Computed values

Compound  Space group  System  Functional  Remark  Cell volume per atom [Å³ per atom]  measured
magnetite (iron(II,III) oxide)  No. 227  -  PBEsol  -  10.1  volume 10.49 Å³/atom (diffraction)
Ba₂H₃I  No. 164  -  PBEsol  -  22.4  -
Ca₂Mg₄S₃Te₃  No. 12  -  PBEsol  -  23.6  -
CoLa  No. 166  -  PBEsol  -  23.8  -
NiY₂Zn  No. 225  -  optB88-vdW  -  20.3  -
FeTi2O5  C2/c  -  r2SCAN+U  -  10.8  FeTi2O5 (Cmcm): volume 11.62 Å³/atom (diffraction)
GeNa₂S₄Sr  No. 161  -  B3LYP  -  24.7  volume 23.15 Å³/atom (296 K, diffraction)
CeCl₈CsRb₂  No. 10  -  r2SCAN+rVV10  -  31.0  -
Br₈H₂NaPu  No. 2  -  r2SCAN+rVV10  -  29.4  -
Ca₃NiZn₂  No. 62  -  r²SCAN  -  25.0  -
N₃OTaY₂  No. 71  15 GPa  r2SCAN+D3(BJ)  -  12.6  -
Cu₆TaVZn₄  No. 139  15 GPa  HSE06  doubtful: it relaxed to a cell whose proportions differ from the given one's by over 8%  12.1  -
Br₉CsHf₂  No. 13  -  r2SCAN+rVV10  -  33.0  -
ZnCdTe2  P-4m2  +3% uniaxial strain along [110]  PBEsol  -  31.2  -
Y4NiGe8  Pmm2  -  r²SCAN  -  20.2  -
F₆GaTa  No. 225  -  r²SCAN  -  23.2  -
L12 Fe₃Pd  No. 221  -  r²SCAN  -  13.0  volume 13.91 Å³/atom (diffraction)
C₂Cs₂Pd  No. 164  -  r²SCAN  -  29.5  volume 29.02 Å³/atom (diffraction)
Fe3Mn2  I4/mmm  -  PET-OMat-S (machine-learned potential)  -  11.3  -
Ca3LaY2Te6  C2/m  -  r2SCAN+rVV10  -  30.9  -
PbSSe  No. 31  -  PET-OMat-S (machine-learned potential)  -  30.8  -
CuMnRbSe₂  No. 119  -  r²SCAN  -  24.0  -
AlCu₅Si  No. 63  -  r²SCAN  -  12.4  -
AsNbO₅  No. 85  -  r²SCAN  -  12.6  -
CoNi₂Pt  No. 22  -  HSE06  -  12.7  -
GaLi₂O₄Tl  No. 121  -  r²SCAN  -  11.9  -
AuCuBi2O2S2  P-4m2  -  rev-vdW-DF2  -  17.0  -
Cu2O  Pn-3m  -  optB88-vdW  -  13.2  volume 12.97 Å³/atom (diffraction)
CoLa₂MgTe  No. 123  -  r2SCAN+rVV10  -  26.2  -
PtPd2NiGe4  Pm  +4.5% uniaxial strain along [001]  PET-OMat-S (machine-learned potential)  -  16.2  -
Cl₈NpPbTl₂  No. 10  -  r2SCAN+U  -  35.0  -
Ag₃Sn  No. 194  -  r²SCAN  -  18.8  Ag3Sn (Pmmn): volume 18.49 Å³/atom (diffraction)